Simulation summary

Crystal & Space group & Theory & Remark & Bulk modulus B [GPa] & experiment \\
\hline
Pb2O(SO4) & C2/m & DFT (r2SCAN) & - & 45 & - \\
Al2Cu2NiPtTa2 & P-4m2, #115 & DFT (r2SCAN) & - & 199 & - \\
YB2C2 & I4/mcm, #140 & DFT (r2SCAN) & - & 183 & YB2C2 (P4/mbm): bulk modulus = 116 GPa (polycrystal) \\
AuCa2N & Cmcm, #63 & DFT (r2SCAN) & - & 65 & - \\
Ga4Zr4TiHf & P4/m, #83 & hybrid DFT (HSE06) & - & 121 & - \\
Ga2Se3O12 & R-3, #148 & DFT (r2SCAN) & - & 58 & - \\
Mn3ZnS2Te2 & R3m & PET-OMat-S (machine-learned potential) & not the ground state & 40 & - \\
C7H5F2NO & P2_1, #4 & r²SCAN+rVV10 & - & 14 & - \\
MnTaSi2 & Immm, #71 & DFT (r2SCAN) & - & 196 & - \\
Cu6Pd2Cr & C2/m, #12 & MACE-MPA-0 (machine-learned potential) & - & 136 & - \\
As4Se3 & R-3m, #166 & r²SCAN+rVV10 & - & 39 & - \\
YCaAsSe & R3m, #160 & r²SCAN+rVV10 & - & 64 & - \\
V2TiGaO6 & R3, #146 & r²SCAN+U & - & 208 & - \\
CoRb3H6 & Fm-3m, #225 & DFT (PBEsol) & - & 26 & - \\
AgCo3Sc4 & P4/mmm, #123 & DFT (r2SCAN) & - & 94 & - \\
Ca2MnO7P & Cm, #8 & r²SCAN+U & - & 74 & - \\
ZnPdY2 & Fm-3m, #225 & DFT (r2SCAN) & - & 80 & - \\
InAlCu2Nb8 & P422, #89 & MACE-MPA-0 (machine-learned potential) & - & 159 & - \\
InBe7Zn7CuS16 & R3m, #160 & DFT (r2SCAN) & - & 83 & - \\
CoMn3W2 & R-3m, #166 & DFT (r2SCAN) & - & 203 & - \\
Ag9Zn2Al & P4/mmm & DFT (r2SCAN) & - & 107 & - \\
InBa8 & I4/mmm, #139 & DFT (r2SCAN) & - & 9 & - \\
Y4ZnSe2S & P2/m & DFT (r2SCAN) & - & 75 & - \\
NaFe2(HPO4)(PO4) & P-1 & r²SCAN+U & - & 38 & - \\
VInO4 & Cmcm, #63 & r²SCAN0 & - & 96 & bulk modulus = 69 GPa (CrVO4-type) \\
HfTi4Se10 & P-3m1 & r²SCAN+rVV10 & - & 36 & - \\
Ca2NiRh3 & R-3m & DFT (r2SCAN) & - & 129 & - \\
IrCoTi2 & Fm-3m, #225 & DFT (r2SCAN) & - & 202 & - \\
AlMnO3 & Pnma, #62 & DFT (r2SCAN) & - & 214 & - \\
CoPt7 & Fm-3m, #225 & DFT (PBEsol) & - & 277 & - \\
LaNi2Al & R-3m & DFT (r2SCAN) & - & 88 & - \\
AuSrSb & I4_1md, #109 & r²SCAN+rVV10 & - & 59 & - \\